DFT results

GGA-PBEsol gives tetragonal SrNi2As2 in I4/mmm, #139 (remark: without LO-TO splitting) a maximum zone-center phonon frequency (no LO-TO splitting) of 237 cm^-1.
r2SCAN meta-GGA gives orthorhombic RbBi2F7 in Cmcm, #63 (remark: without LO-TO splitting) a maximum zone-center phonon frequency (no LO-TO splitting) of 469 cm^-1.
GGA-PBE predicts that SiO2 in Fd-3m (remark: without LO-TO splitting) has a maximum zone-center phonon frequency (no LO-TO splitting) of 1177 cm^-1. As measured, SiO2 (rutile (stishovite), P42/mnm) has a highest zone-centre phonon of 967 cm⁻¹ (Raman scattering).
GGA-PBEsol gives rhombohedral BaTiO3 (-1.5% uniaxial strain along [0001]) (remark: without LO-TO splitting) a maximum zone-center phonon frequency (no LO-TO splitting) of 497 cm^-1. In the lab, unstrained BaTiO3 (R3m) shows a highest zone-centre phonon of 522 cm⁻¹ (single crystal, Raman scattering).
r2SCAN+rVV10 predicts that rhombohedral TlLaTe2 in R-3m, #166 (remark: without LO-TO splitting) has a maximum zone-center phonon frequency (no LO-TO splitting) of 139 cm^-1.
r2SCAN+rVV10 gives cubic BaF2 (remark: without LO-TO splitting) a maximum zone-center phonon frequency (no LO-TO splitting) of 249 cm^-1. Measurements on it find a highest zone-centre phonon of 240.9 cm⁻¹ (fluorite, single crystal, 300 K, Raman spectroscopy).
GGA-PBE gives rock-salt RbCl in Fm-3m (at 2 GPa) (remark: without LO-TO splitting) a maximum zone-center phonon frequency (no LO-TO splitting) of 132 cm^-1. Experiment gives RbCl (Fm-3m) a highest zone-centre phonon of 118 cm⁻¹ (film, far-infrared transmission).
r2SCAN+rVV10 gives monoclinic NaMgPO4 in P21/c, #14 (remark: without LO-TO splitting) a maximum zone-center phonon frequency (no LO-TO splitting) of 1168 cm^-1.
GGA-PBEsol predicts that hexagonal KZnAs in P63/mmc, #194 (remark: without LO-TO splitting) has a maximum zone-center phonon frequency (no LO-TO splitting) of 243 cm^-1.
GFN1-xTB (tight binding) predicts that rhombohedral In4NPAs2 in R3m, #160 (remark: without LO-TO splitting) has a maximum zone-center phonon frequency (no LO-TO splitting) of 441 cm^-1.
GGA-PBEsol gives tetragonal ZrSnO4 in I41/amd, #141 (remark: without LO-TO splitting) a maximum zone-center phonon frequency (no LO-TO splitting) of 822 cm^-1.
r2SCAN meta-GGA gives rhombohedral ordered Cs2K0.5Li0.5GaF6 in R-3m, #166 (remark: without LO-TO splitting) a maximum zone-center phonon frequency (no LO-TO splitting) of 567 cm^-1.
PET-OMAD-S (machine-learned potential) predicts that fluorite-type ScH2 in Fm-3m (remark: without LO-TO splitting) has a maximum zone-center phonon frequency (no LO-TO splitting) of 1194 cm^-1.
r2SCAN meta-GGA gives orthorhombic TiPN3 in Pmc21, #26 (remark: without LO-TO splitting) a maximum zone-center phonon frequency (no LO-TO splitting) of 1186 cm^-1.
r2SCAN meta-GGA predicts that monoclinic CsBiPtO3 in C2/m, #12 (remark: without LO-TO splitting) has a maximum zone-center phonon frequency (no LO-TO splitting) of 627 cm^-1.
r2SCAN+rVV10 predicts that monoclinic ZrOF2·6H2O in P2/m, #10 (remark: without LO-TO splitting) has a maximum zone-center phonon frequency (no LO-TO splitting) of 3489 cm^-1.
GGA-PBEsol gives rhombohedral NaInSe2 in R-3m, #166 (remark: without LO-TO splitting) a maximum zone-center phonon frequency (no LO-TO splitting) of 201 cm^-1.
GGA-PBE predicts that TiMoRu2 in P4/mmm (remark: without LO-TO splitting) has a maximum zone-center phonon frequency (no LO-TO splitting) of 275 cm^-1.
GGA-PBEsol predicts that AuIn2 in Fm-3m (+1% biaxial strain in the (111) plane) (remark: without LO-TO splitting) has a maximum zone-center phonon frequency (no LO-TO splitting) of 121 cm^-1.
HSE06 hybrid DFT predicts that PbFCl-type BiOBr (remark: without LO-TO splitting) has a maximum zone-center phonon frequency (no LO-TO splitting) of 499 cm^-1.
r2SCAN meta-GGA gives tetragonal RbBF4 in I41/amd, #141 (remark: without LO-TO splitting) a maximum zone-center phonon frequency (no LO-TO splitting) of 1097 cm^-1.
GGA-PBEsol gives CaZn2P2 in P-3m1 (-3% uniaxial strain along [0001]) (remark: without LO-TO splitting) a maximum zone-center phonon frequency (no LO-TO splitting) of 308 cm^-1.
GGA-PBEsol gives InAl2P2As in P3m1 (remark: without LO-TO splitting) a maximum zone-center phonon frequency (no LO-TO splitting) of 417 cm^-1.
GGA-PBEsol predicts that NaCl-type BaS (at 3 GPa) (remark: without LO-TO splitting) has a maximum zone-center phonon frequency (no LO-TO splitting) of 166 cm^-1. When BaS (Fm-3m) at ambient pressure is measured, the highest zone-centre phonon is 150 cm⁻¹ (infrared reflection TO mode).
r2SCAN+rVV10 gives hexagonal LiSrP in P-6m2, #187 (remark: without LO-TO splitting) a maximum zone-center phonon frequency (no LO-TO splitting) of 433 cm^-1.
r2SCAN+rVV10 gives CaCu2S2 in P-3m1 (remark: without LO-TO splitting) a maximum zone-center phonon frequency (no LO-TO splitting) of 313 cm^-1.
GGA-PBEsol gives Ga2AlAs3 in P3m1 (remark: without LO-TO splitting) a maximum zone-center phonon frequency (no LO-TO splitting) of 364 cm^-1.
r2SCAN+rVV10 predicts that rhombohedral Ba2BiI in R-3m, #166 (remark: without LO-TO splitting) has a maximum zone-center phonon frequency (no LO-TO splitting) of 105 cm^-1.
r2SCAN meta-GGA gives KTaW2O9 in Cm (remark: without LO-TO splitting) a maximum zone-center phonon frequency (no LO-TO splitting) of 983 cm^-1.
r2SCAN meta-GGA predicts that WNb2CN2 in P-6m2 (remark: without LO-TO splitting) has a maximum zone-center phonon frequency (no LO-TO splitting) of 682 cm^-1.
GGA-PBEsol predicts that moissanite-6H (SiC) (+1.6% biaxial strain in the (11-20) plane) (remark: without LO-TO splitting) has a maximum zone-center phonon frequency (no LO-TO splitting) of 897 cm^-1. In experiments on unstrained SiC (3-layer polytype, F-43m), the highest zone-centre phonon is 795 cm⁻¹ (Raman).
GGA-PBEsol predicts that tetra-auricupride (AuCu) (remark: without LO-TO splitting) has a maximum zone-center phonon frequency (no LO-TO splitting) of 204 cm^-1.